crystal, space group, method, result, experimental value
Cs2 F6 Li1 Tl1, Fm-3m, r²SCAN shifted to the HSE06 gap, "zero-frequency electronic refractive index 1.59; ε∞ 2.53; 589 nm refractive index 1.61; Abbe number 55; E_onset (direct absorption, α = 1/μm) 5.69 eV; calculated onset–gap separation (E_onset − E_gap) 0.25 eV", -
As1 Bi3 Ca6, P21/c, r²SCAN shifted to the HSE06 gap + SOC, "zero-frequency electronic refractive index 3.18; ε∞ 10.1; 589 nm refractive index 3.66; zero-frequency electronic birefringence Δn(0) 0.096; birefringence at 589 nm 0.281; E_onset (direct absorption, α = 1/μm) 1.03 eV", -
Br3 Ge1 Rb1, R3m, r²SCAN+rVV10 shifted to the HSE06 gap, "zero-frequency electronic refractive index 2.35; ε∞ 5.50; 589 nm refractive index 2.64; zero-frequency electronic birefringence Δn(0) 0.002; birefringence at 589 nm 0.033; E_onset (direct absorption, α = 1/μm) 1.36 eV", -
Cr1 O3 W1, P21/c, r²SCAN+U shifted to the HSE06 gap, "zero-frequency electronic refractive index 2.60; ε∞ 6.76; 589 nm refractive index 2.86; zero-frequency electronic birefringence Δn(0) 0.276; birefringence at 589 nm 0.243; E_onset (direct absorption, α = 1/μm) 1.38 eV", -
Na3Np2VN6, C2/m, r²SCAN shifted to the HSE06 gap, "zero-frequency electronic refractive index 3.30; ε∞ 10.9; zero-frequency electronic birefringence Δn(0) 1.432; birefringence at 589 nm 0.987; E_onset (direct absorption, α = 1/μm) 1.45 eV; calculated onset–gap separation (E_onset − E_gap) 0.04 eV", -
ordered SrTe0.75S0.25, P2/c, r²SCAN+rVV10 shifted to the HSE06 gap, "zero-frequency electronic refractive index 2.29; ε∞ 5.22; 589 nm refractive index 2.44; zero-frequency electronic birefringence Δn(0) 0.004; birefringence at 589 nm 0.003; E_onset (direct absorption, α = 1/μm) 3.17 eV", -
SrLaTcN4, P21/m, r²SCAN shifted to the HSE06 gap, zero-frequency electronic refractive index 2.48; ε∞ 6.17; 589 nm refractive index 2.65; zero-frequency electronic birefringence Δn(0) 0.152; birefringence at 589 nm 0.181; Abbe number 11, -
calcium zincate (CaZn2(OH)6·2H2O), -, r²SCAN shifted to the HSE06 gap, zero-frequency electronic refractive index 1.56; ε∞ 2.43; 589 nm refractive index 1.57; zero-frequency electronic birefringence Δn(0) 0.016; birefringence at 589 nm 0.018; Abbe number 58, -
Cs1 Ga1 Ge1 Se3, Cmcm, r²SCAN+rVV10 shifted to the HSE06 gap, "zero-frequency electronic refractive index 2.93; ε∞ 8.56; 589 nm refractive index 2.81; zero-frequency electronic birefringence Δn(0) 0.848; birefringence at 589 nm 0.324; E_onset (direct absorption, α = 1/μm) 1.41 eV", -
Fe1 Nd1 O3, Pnma, r²SCAN+U shifted to the HSE06 gap, zero-frequency electronic refractive index 2.21; ε∞ 4.90; 589 nm refractive index 2.30; zero-frequency electronic birefringence Δn(0) 0.030; birefringence at 589 nm 0.032; Abbe number 20, "electronic permittivity 5.53 (orthorhombic perovskite, single crystal, along b, 300 K, IR reflectivity above phonon frequencies), size of the birefringence 0.08 (single crystal, at 0-2.0 THz, between a and c axes, negligible temperature dependence, THz time-domain spectroscopy)"
Ge2 In1 Li1 O6, C2/c, r²SCAN shifted to the HSE06 gap, zero-frequency electronic refractive index 1.77; ε∞ 3.14; 589 nm refractive index 1.80; zero-frequency electronic birefringence Δn(0) 0.016; birefringence at 589 nm 0.016; Abbe number 42, -
Ir1 Mg1 O6 Ta1, P42nm, r²SCAN shifted to the HSE06 gap, "zero-frequency electronic refractive index 2.66; ε∞ 7.08; 589 nm refractive index 3.34; zero-frequency electronic birefringence Δn(0) 0.013; birefringence at 589 nm 0.025; E_onset (direct absorption, α = 1/μm) 1.65 eV", -
ZnO, R3m, r²SCAN shifted to the HSE06 gap, "zero-frequency electronic refractive index 1.95; ε∞ 3.81; 589 nm refractive index 2.07; zero-frequency electronic birefringence Δn(0) 0.005; birefringence at 589 nm 0.001; E_onset (direct absorption, α = 1/μm) 2.47 eV", "ZnO (P63mc): refractive index 2.029 (at 589 nm), electronic permittivity 3.7; ZnO (zincite, P63mc): size of the birefringence 0.016 (at 589 nm, natural crystal, 99.63% ZnO)"
Fe1 O6 Sb1 Sr2, I4/m, r²SCAN+U shifted to the HSE06 gap, zero-frequency electronic refractive index 2.02; ε∞ 4.08; 589 nm refractive index 2.08; zero-frequency electronic birefringence Δn(0) 0.019; birefringence at 589 nm 0.022; Abbe number 22, -
Cs2Ag2GeS4, Fddd, r²SCAN+rVV10 shifted to the HSE06 gap, zero-frequency electronic refractive index 2.14; ε∞ 4.57; 589 nm refractive index 2.23; zero-frequency electronic birefringence Δn(0) 0.073; birefringence at 589 nm 0.084; Abbe number 17, -
Cl4 In1, C2/m, r²SCAN+rVV10 shifted to the HSE06 gap, zero-frequency electronic refractive index 1.68; ε∞ 2.84; 589 nm refractive index 1.71; zero-frequency electronic birefringence Δn(0) 0.087; birefringence at 589 nm 0.091; Abbe number 40, -
Ge1 Sb2 Te4, Pbam, r²SCAN shifted to the HSE06 gap + SOC, "zero-frequency electronic refractive index 4.31; ε∞ 18.6; 589 nm refractive index 4.42; zero-frequency electronic birefringence Δn(0) 0.435; birefringence at 589 nm 0.196; E_onset (direct absorption, α = 1/μm) 0.92 eV", "Ge1 Sb2 Te4 (rock salt, Fm-3m): refractive index 3.6 (film, at 650 nm)"
cubic perovskite CsSnBr3, -, r²SCAN+rVV10 shifted to the HSE06 gap, "zero-frequency electronic refractive index 2.55; ε∞ 6.52; 589 nm refractive index 2.70; E_onset (direct absorption, α = 1/μm) 0.72 eV; calculated onset–gap separation (E_onset − E_gap) 0.04 eV; E_onset (direct absorption, α = 10/μm) 1.86 eV", -
Cs1 O4 Os1 Tl1, I-4, r²SCAN+rVV10 shifted to the HSE06 gap, "zero-frequency electronic refractive index 1.95; ε∞ 3.79; 589 nm refractive index 2.06; zero-frequency electronic birefringence Δn(0) 0.190; birefringence at 589 nm 0.215; E_onset (direct absorption, α = 1/μm) 2.58 eV", -
C26H34Cl2N6O4, P-1, r²SCAN+rVV10 shifted to the HSE06 gap, zero-frequency electronic refractive index 1.82; ε∞ 3.30; 589 nm refractive index 1.89; zero-frequency electronic birefringence Δn(0) 0.480; birefringence at 589 nm 0.582; Abbe number 14, -
Cu1 F6 Zr1, C2/m, r²SCAN shifted to the HSE06 gap, zero-frequency electronic refractive index 1.43; ε∞ 2.03; 589 nm refractive index 1.43; zero-frequency electronic birefringence Δn(0) 0.014; birefringence at 589 nm 0.016; Abbe number 80, -
Bi2Se3, C2/m, r²SCAN shifted to the HSE06 gap + SOC, "zero-frequency electronic refractive index 4.10; ε∞ 16.8; 589 nm refractive index 4.58; zero-frequency electronic birefringence Δn(0) 0.413; birefringence at 589 nm 0.610; E_onset (direct absorption, α = 1/μm) 0.92 eV", "Bi2Se3 (R-3m): electronic permittivity 29 (in the basal plane, 298 K, from oscillator fit, free-carrier term separated, infrared reflectance)"
O3 Ru1 Sr1, Cm, r²SCAN shifted to the HSE06 gap, "zero-frequency electronic refractive index 3.40; ε∞ 11.5; zero-frequency electronic birefringence Δn(0) 1.174; birefringence at 589 nm 3.804; E_onset (direct absorption, α = 1/μm) 1.28 eV", -
C10H15NO3, P21, r²SCAN+rVV10 shifted to the HSE06 gap, zero-frequency electronic refractive index 1.64; ε∞ 2.69; 589 nm refractive index 1.66; zero-frequency electronic birefringence Δn(0) 0.076; birefringence at 589 nm 0.082; Abbe number 61, -